Computed values

Task: estimate the r2SCAN meta-GGA result for hexagonal SmIr3B2 (space group P6/mmm).
Answer: bulk modulus 258 GPa

Q: What does r²SCAN with HSE06 band edges give for a Se vacancy defect in tetragonal CuAl3As2Se2 (space group P-4m2) (in the growth that favours it most)?
A: The energy of defect formation with the Fermi level at the gap centre is 2.53 eV.

Q: What does r2SCAN meta-GGA give for monoclinic ordered Hf2FeAs0.5P0.5 (space group Pm)?
A: The magnetic moment is 0.00 μ_B/atom.

Task: estimate the r²SCAN+rVV10 result for trigonal Mg2In2Se5 (space group P-3m1).
Answer: elastic constant C11 80.3 GPa, elastic constant C12 33.7 GPa, elastic constant C13 16.7 GPa, elastic constant C33 55.0 GPa, elastic constant C44 11.6 GPa and elastic constant C14 3.7 GPa

Task: estimate the r2SCAN meta-GGA result for Ba2SrCaCu (space group P4/mmm).
Answer: density of states at the Fermi energy 0.79 per eV per atom

Q: What does r2SCAN meta-GGA give for a rhombohedral ordered Cd0.8Zn0.2Se0.4Te0.6(11-20) slab (space group R3m) (4.4 Å film)?
A: The surface ionization energy is 5.78 eV.

Q: What does HSE06 hybrid DFT give for a cubic VRuAs(311) slab (space group F-43m) (V-terminated, with As beneath, from the bulk band edges)?
A: The E_vac − E_CBM is 3.98 eV.

Q: What does HSE06 hybrid DFT give for Co3NiSi8 (space group Pm-3m) (+4.5% biaxial strain in the (110) plane)?
A: The cell volume per atom is 13.0 Å³/atom.

Q: What does r²SCAN+rVV10 give for P63/mmc WS2(0001) on F-43m ZnSe(110)?
A: The work of separation (WoS) is 0.238 J m-2, the shortest interatomic distance across the interface is 3.46 angstrom and the interface dipole potential step ΔV is -0.0101 eV.

Q: What does r²SCAN + SOC give for holes in alpha-Hf2O(PO4)2 (space group C2/m)?
A: The Seebeck coefficient S at room temperature and doping concentration 1e+18 cm⁻³ is 712 μV K⁻¹, the Seebeck coefficient S at room temperature and doping concentration 1e+19 cm⁻³ is 513 μV K⁻¹, the Seebeck coefficient S at room temperature and doping concentration 1e+20 cm⁻³ is 316 μV K⁻¹ and the Seebeck coefficient S at room temperature and doping concentration 1e+21 cm⁻³ is 129 μV K⁻¹.

Task: estimate the r²SCAN+DMFT at 600 K, paramagnetic result for cubic Ni2O (space group Pn-3m) (double counting: following, bands: r2scan, kelvin: 600).
Answer: E_g (DMFT, paramagnetic) 0.0 eV, largest long-time local moment (z component, paramagnetic DMFT) 0.25 μ_B and largest equal-time local moment along one axis in DMFT 1.00 μ_B

Q: What does PET-OMat-S (machine-learned potential) give for tetragonal Rb3TlCl4 (space group I4/mmm)?
A: The modulus of rigidity (Hill average) is 7.70 GPa, the Young's modulus (Voigt–Reuss–Hill average) is 19.75 GPa, the elastic stiffness constant C11 is 33.19 GPa, the elastic stiffness constant C12 is 6.06 GPa, the elastic stiffness constant C13 is 6.15 GPa and the elastic stiffness constant C33 is 33.46 GPa.

Task: estimate the r²SCAN + SOC result for valence-band holes in rhombohedral CdAlSbS (space group R3m) (remark: The undoped crystal's own electrons and holes change the coefficient by 10 μV/K or more up to 10¹⁸ per cm³ at 600 K and up to 10¹⁹ at 900 K, and the second set's often at heavier doping and lower temperature too. Those values hang on the gap, and on giving electrons and holes the same relaxation time. r2SCAN usually makes a gap too narrow. HSE06 gives these bands a gap of 0.83 eV).
Answer: peak τ-scaled power factor σS²/τ at room temperature 3.8 ×10¹⁰ W/(m K² s), peak τ-scaled power factor σS²/τ at 600 K 11 ×10¹⁰ W/(m K² s) and peak τ-scaled power factor σS²/τ at 900 K 22 ×10¹⁰ W/(m K² s)

Q: What does r²SCAN + SOC give for electrons in Mg2C3 (space group C2/m)?
A: The peak τ-scaled power factor σS²/τ at room temperature is 10 ×10¹⁰ W/(m K² s), the peak τ-scaled power factor σS²/τ at 600 K is 30 ×10¹⁰ W/(m K² s) and the peak τ-scaled power factor σS²/τ at 900 K is 59 ×10¹⁰ W/(m K² s).

Task: estimate the r2SCAN meta-GGA result for tetragonal NdS2 (neodymium disulfide) (space group P4/nmm).
Answer: cell volume per atom 21.7 Å³/atom
In the lab, it shows a volume of 21.65 Å³/atom (diffraction).

Q: What does spin-polarised G0W0 from HSE06 give for orthorhombic CrVSe2Cl2 (space group Pmm2) (start: HSE06)?
A: The separation between the conduction band edge and the lowest unoccupied d level in G₀W₀ starting from HSE06 is 0.00 eV.

Q: What does r²SCAN+rVV10 give for a film of tetragonal ZrAl3 (101) on bcc W (110), fit 3?
A: The work of separation (WoS) is 4.18 J m-2, the shortest interatomic distance across the interface is 2.46 angstrom and the contact potential difference Φ(ZrAl3) − Φ(W) is -0.773 eV.

Task: estimate the MACE-MPA-0 (machine-learned potential) result for rhombohedral ordered Mg0.25Cd0.75Se0.75S0.25 (space group R3m).
Answer: formation energy from the elements -0.80 eV per atom

Q: What does r²SCAN+rVV10 give for monoclinic K6IBr3Cl2 (space group C2/m)?
A: The per-atom electron population of the occupied Cl(3p) states is 5.8 and the barycentre of the filled part of the Cl 3p band referenced to the valence band edge E_v is -1.24 eV.

Q: What does HSE06 hybrid DFT give for the S-Ba pair (S_O–Ba_Hf) in m-hafnium oxide (remark: Ba_Hf–S_O(+4) may not be converged; the host may rearrange around Ba_Hf(+1); a lower state of Ba_Hf(+1) may be missing; S_O(+8) may not be converged)?
A: The E_b (Fermi level at the host's own trapped hole's level, positive if bound) is 0.99 eV.

Task: estimate the r2SCAN meta-GGA result for monoclinic Mg8AgAu2 (space group C2/m).
Answer: real relative permittivity (n² − k²) at 633 nm -25 and imaginary relative permittivity (2nk) at 633 nm 14

Q: What does r2SCAN meta-GGA give for tetragonal PtAl8 (space group I4/mmm)?
A: The absorption cross section per particle volume (C_abs/V) for a small sphere immersed in water, 400 to 700 nm is 6.9 μm²/μm³ and the absorption cross section per particle volume (C_abs/V) for a small sphere immersed in water, 700 to 1350 nm is 1.7 μm²/μm³.

Task: estimate the r2SCAN meta-GGA result for trigonal BaPdSeO6 (space group P312).
Answer: electric field gradient (EFG) V_zz at oxygen nuclei -14.8 ×10²¹ V/m², O-site field-gradient asymmetry parameter 0.71, O NQCC (absolute value) 9.15 MHz and maximum oxygen nuclear quadrupole resonance (NQR) frequency 2.54 MHz

Task: estimate the r2SCAN meta-GGA result for monoclinic V4Fe (space group C2/m).
Answer: average V Bader charge 0.24 e and average Fe Bader charge -0.96 e

Task: estimate the r2SCAN meta-GGA result for tetragonal BaCu4TiO(PO4)4 (space group P4212).
Answer: root-mean-square displacement of barium along the c axis at 298 K 0.085 angstrom, rms displacement of Ba perpendicular to c at 298 K 0.104 angstrom, root-mean-square displacement of copper along the c axis at 298 K 0.093 angstrom, rms displacement of Cu perpendicular to c at 298 K 0.085 angstrom, root-mean-square displacement of titanium along the c axis at 298 K 0.065 angstrom and rms displacement of Ti perpendicular to c at 298 K 0.072 angstrom

Q: What does HSE12s give for Y2C electride (space group R-3m) (+1.6% biaxial strain in the (0001) plane, other dimensions held)?
A: The lowest q = 0 optical phonon frequency ν_opt (minus sign if imaginary) is 126.2 cm^-1.

Q: What does r²SCAN+rVV10 give for Tl2GeI2Cl2 (space group I4/mmm)?
A: The n-type DOS effective mass is 0.82 mₑ, the N_C (300 K) is 1.9e+19 per cm³, the gap to the next-higher conduction band is 0.00 eV, the hole effective mass m_p* is 0.20 mₑ, the hole DOS effective mass is 0.46 mₑ and the effective density of states at the valence band edge at room temperature is 7.9e+18 per cm³.

Q: What does r2SCAN meta-GGA give for rhombohedral Y3ZrAl8 (space group R3m)?
A: The ρ × λ (worst axis) is 38.9 ×10⁻¹⁶ Ω m².

Task: estimate the r2SCAN meta-GGA result for monoclinic Y2Mn2B2C (space group C2/m).
Answer: occupied C 2p band center relative to the Fermi level -3.67 eV

Q: What does r²SCAN+U give for monoclinic Li2Fe3SnO8 (space group Cc) (remark: may be too low, without LO-TO splitting)?
A: The ω_max is 723 cm^-1.

Q: What does r2SCAN meta-GGA give for amorphous Fe70Hf20W10 (remark: a learned potential made the glass; some cells are partly ordered; this method failed its lab check)?
A: The phonon contribution to the thermal conductivity at room temperature is 0.51 W/mK.

Q: What does GGA-PBEsol give for orthorhombic CrMo2Co6Zn3 (space group Cmmm)?
A: The lowest q = 0 optical phonon frequency ν_opt (minus sign if imaginary) is 125.3 cm^-1.